At the HSE06 level, zinc-blende AlP (F-43m) shows a calculated E_g of 2.30 eV. In the lab, it shows a band gap of 2.5 eV. At the r²SCAN level, NbPd2 (Immm, no. 71) (-3% biaxial strain in (100), no Poisson relaxation) shows a lowest Γ-point phonon frequency excluding acoustic modes (imaginary reported as negative) of 154.1 cm^-1. According to r2SCAN+rVV10, Cl4F2Rb2Zr (C2/m, no. 12) has an E_above_hull of 24 meV atom⁻¹, a cohesive energy of 4.43 eV/atom and a calculated density of 3.31 g/cm^3. At the r²SCAN level, a neutral missing O atom in Cu3Mo2O9 (P-1, no. 2) (under oxygen-rich conditions) shows a ΔE_f of 2.43 eV. At the G₀W₀@r2SCAN level, Ni6SbTe2 (I4mm, no. 107) shows a τ_e at 2 eV (G₀W₀) of 5.1 fs, an electron IMFP at 2 eV (G0W0) of 2.7 nm, an electron IMFP at 5 eV (G0W0) of 1.6 nm, a G0W0 quasiparticle lifetime of holes 2 eV below the Fermi level of 2.2 fs and a G0W0 hole inelastic mean free path at 2 eV of 0.2 nm. At the time-dependent r2SCAN level, LiCuAl2Se4 (I-4) shows a TDDFT principal electron energy-loss peak position of 16.8 eV. At the r²SCAN level, As3Rh4SbSe4 (R3, no. 146) shows a volume per atom of 18.3 Å³ per atom. According to HSE06 with r2SCAN's spin-orbit shift, MoSTe on MoS2 has a calculated bandgap of MoS2 of 2.07 eV and a calculated bandgap of MoSTe of 1.49 eV. According to r2SCAN+rVV10, Cl8EuSr3 (I4/mmm, no. 139) has a 298 K rms displacement ⟨u_c²⟩^(1/2) of strontium atoms of 0.114 Å, a Sr RMS displacement ⊥ c at 298 K of 0.114 Å, a 298 K rms displacement ⟨u_c²⟩^(1/2) of europium atoms of 0.116 Å, a Eu RMS displacement ⊥ c at 298 K of 0.115 Å, a 298 K rms displacement ⟨u_c²⟩^(1/2) of chlorine atoms of 0.123 Å and a Cl RMS displacement ⊥ c at 298 K of 0.123 Å. At the r²SCAN level, Cu4GaSi3Y2 (P-4m2, no. 115) shows a 450 nm reflectance of 51 %, a 550 nm reflectance of 50 %, a 633 nm reflectance of 47 % and a 650 nm reflectance of 47 %. At the PBEsol level, CaF6Mn (R-3m, no. 166) shows an electron effective mass m* of 4.76 mₑ. According to MS0, Cs2O8S2Sr (R-3m, no. 166) has a formation energy per atom of -2.19 eV/atom.